1. Ca3MgSe4 (P4/mmm), (111) surface: r2SCAN+rVV10 surface energy 0.64 J m-2
2. I4/m Nb5Se4(100)/Fd-3m TiW(100) [bcc (100)]: r2SCAN+rVV10 separation work 2.09 J m-2, d_min (film–substrate) 2.44 Å, Φ(Nb5Se4) − Φ(TiW) 0.18 eV
3. C12H22N10O8 (P-1): r2SCAN+rVV10 elastic tensor component C11 40.2 GPa, elastic tensor component C12 21.4 GPa, elastic tensor component C13 20.8 GPa, elastic tensor component C22 23.2 GPa, elastic tensor component C23 13.3 GPa, elastic tensor component C33 56.3 GPa
4. Bi2O2Se (bismuth oxyselenide) (I4/mmm), uniaxially strained by +0.75% along [100]: HSE06 hybrid DFT me* 0.19 m_e [measured: unstrained Bi2O2Se (tetragonal anti-ThCr2Si2 type, I4/mmm): electron mass = 0.17 m_e (single crystal, in the basal plane, Shubnikov-de Haas)]
5. NaPbPd6O8 (Pm-3): r2SCAN meta-GGA highest magnetic moment on any atom 0.04 μ_B, magnetisation μ0M 0.04 T, modulus of the electron spin polarization P(EF) 48 %
6. ordered Cd0.6Hg0.4Se0.2Te0.8 (R3m): r2SCAN meta-GGA lowest zone-center optical phonon frequency (negative if imaginary) 16.35 cm⁻¹, directionally averaged lattice thermal conductivity κL at 300 K 1.329 W m-1 K-1, lattice thermal conductivity perpendicular to the c axis at 300 K 1.478 W m-1 K-1, orientation-averaged phonon thermal conductivity at 300 K for isotopically pure material 1.335 W m-1 K-1
7. Ag2Cs2Te4Zr (C222): r2SCAN and r2SCAN+rVV10 ion-clamped dielectric constant 5.69, ionic dielectric constant 2.47, n 2.39, optical anisotropy Δn 0.162, below-gap reflectance 0.168, electronic polarisability 47.4 Å³ per formula unit
8. Ca2Pt3Ge4 (Cmce): r2SCAN meta-GGA average volume per atom 18.2 Å³ per atom